First-principles data

According to r2SCAN, AgPb(SeO3)2 (C2/c) has a sizes of spin moments (with spin-orbit coupling, Ag) of 0.42 μB. At the HSE06 level, MgSnN2 (I-42d) shows a calculated least direct gap of 2.18 eV, a calculated band gap with spin-orbit coupling of 2.17 eV and a calculated least direct gap with spin-orbit coupling of 2.17 eV. As measured, MgSnN2 (alloy, Fm-3m) has a band gap of 2.3 eV.